How well do first-principles methods describe wurtzite MgTe (P63mc)?

Density
- calculated, DFT-r2SCAN: 3.73 g/cm³
- calculated, DFT-PBE: 3.659 g/cm³
- calculated, r2SCANh: 3.75 g/cm³
- calculated, DFT-PBEsol: 3.775 g/cm³
- calculated, HSE06+D3: 3.94 g/cm³
- calculated, DFT-HSE06: 3.73 g/cm³
- calculated, DFT (LDA): 3.879 g/cm³
- calculated, r2SCAN+rVV10: 3.77 g/cm³
- calculated, HSEsol: 3.81 g/cm³
- measured: 3.85 g/cm³ (wurtzite)
- measured: 3.86 g/cm³ (hexagonal)

Band gap
- calculated, DFT-HSE06: 3.31 eV
- calculated, QSGW, on the r2SCAN+rVV10 structure: 4.63 eV
- calculated, mBJ: 3.53 eV
- calculated, GW (G0W0@PBE): 3.69 eV
- calculated, OFR2: 2.85 eV
- calculated, DFT (LDA): 2.27 eV
- calculated, GW (G0W0@r2SCAN): 4.08 eV
- calculated, GW (G0W0@PBEsol): 3.48 eV
- calculated, DFT-PBE: 2.37 eV
- calculated, DD-r2SCANH with spin-orbit coupling: 3.91 eV
- calculated, DFT-r2SCAN: 3.16 eV
- calculated, LMBJ: 3.49 eV
- calculated, GW (G0W0@HSE06): 4.16 eV
- calculated, GW (G0W0@LDA): 3.42 eV
- measured: 3.49 eV (β, wurtzite, direct)

Static dielectric constant
- calculated, HSEsol: 7.4
- calculated, DFT (LDA): 7.857
- calculated, DFT-PBEsol: 7.931
- calculated, PBE+D3(BJ): 7.751
- calculated, PBE+D3: 7.775
- calculated, DFT-HSE06: 7.4
- calculated, DFT-r2SCAN: 7.3
- calculated, DFT-PBE: 7.996
- calculated, AM05: 7.911
- calculated, r2SCAN and r2SCAN+rVV10: 7.23
- calculated, r2SCAN+rVV10: 7.2
- calculated, r2SCAN+D3(BJ)-ATM: 7.211
- measured: 6.1 (β, wurtzite)

Volume
- calculated, MACE-MPA-0+D3(BJ) (machine-learned potential): 33.04 Å³/atom
- calculated, MS2: 33.68 Å³/atom
- calculated, PBEsol+SOC: 33.45 Å³/atom
- calculated, DFT (LDA): 32.51 Å³/atom
- calculated, PBE0: 33.79 Å³/atom
- calculated, PET-OMAD-S+D3(BJ) (machine-learned potential): 32.05 Å³/atom
- calculated, PET-OMat-S+D3(BJ) (machine-learned potential): 33.04 Å³/atom
- calculated, DFT-HSE06: 33.69 Å³/atom
- calculated, DFT-PBE: 34.47 Å³/atom
- calculated, BLYP: 36.19 Å³/atom
- calculated, SevenNet-0 (machine-learned potential): 34.57 Å³/atom
- calculated, rSCAN: 33.77 Å³/atom
- calculated, DFT-r2SCAN: 33.78 Å³/atom
- calculated, vdW-DF2: 35.93 Å³/atom
- measured: 33.00 Å³/atom (diffraction)

Lattice constant c
- calculated, DFT-r2SCAN: 7.451 Å
- calculated, MS2: 7.43 Å
- calculated, AM05: 7.425 Å
- calculated, optB86b-vdW: 7.446 Å
- calculated, DFT (LDA): 7.332 Å
- calculated, rVV10: 7.501 Å
- calculated, PBE0: 7.43 Å
- calculated, revPBE+D3: 7.344 Å
- calculated, DFT-PBE: 7.499 Å
- calculated, DFT-HSE06: 7.441 Å
- calculated, revPBE: 7.563 Å
- calculated, vdW-DF3-opt2: 7.44 Å
- calculated, BEEF-vdW: 7.565 Å
- calculated, DFT-PBEsol: 7.413 Å
- measured: 7.34 Å (wurtzite)
- measured: 7.395 Å

Entropy at 300 K
- calculated, DFT-r2SCAN: 75.76 J/(K mol MgTe)
- calculated, DFT-PBEsol: 78.26 J/(K mol MgTe)
- calculated, PET-OMAD-S (machine-learned potential): 78.3 J/(K mol MgTe)
- measured: 74.5 J/(mol K) (standard entropy, hexagonal, 298 K)

Lattice constant a
- calculated, vdW-DF2: 4.66 Å
- calculated, DFT-r2SCAN: 4.573 Å
- calculated, optB88-vdW: 4.594 Å
- calculated, PBE+D3: 4.542 Å
- calculated, OFR2: 4.544 Å
- calculated, DFT-PBEsol: 4.562 Å
- calculated, DFT-PBE: 4.607 Å
- calculated, PBE0: 4.583 Å
- calculated, MS2: 4.579 Å
- calculated, DFT (LDA): 4.512 Å
- calculated, vdW-DF-cx: 4.588 Å
- calculated, BEEF-vdW: 4.628 Å
- calculated, r2SCANh: 4.575 Å
- calculated, DFT-HSE06: 4.576 Å
- measured: 4.54 Å
- measured: 4.529 Å (wurtzite)
- measured: 4.52 Å (wurtzite)

Formation energy
- calculated, PBE0: -1.058 eV/atom
- calculated, PET-OMat (a learned potential that was trained on PBE), at its own relaxed structure and not DFT's: -0.882 eV/atom
- calculated, MACE-MPA-0 (a learned potential that was trained on PBE), at its own relaxed structure and not DFT's: -0.901 eV/atom
- calculated, DFT-PBE: -0.878 eV/atom
- calculated, DFT-PBEsol: -0.823 eV/atom
- calculated, DFT (LDA): -0.845 eV/atom
- calculated, r2SCAN-L: -1.008 eV/atom
- calculated, DFT-r2SCAN: -1.061 eV/atom
- calculated, PW91: -0.909 eV/atom
- calculated, rVV10: -0.864 eV/atom
- calculated, DFT-HSE06: -1.044 eV/atom
- calculated, B3LYP: -1.204 eV/atom
- calculated, HSEsol: -1.018 eV/atom
- calculated, r2SCAN+rVV10, corrected for spin-orbit coupling: -1.02 eV/atom
- measured: -208 kJ/mol, or -1.08 eV/atom (formation enthalpy, wurtzite (B4), 298 K)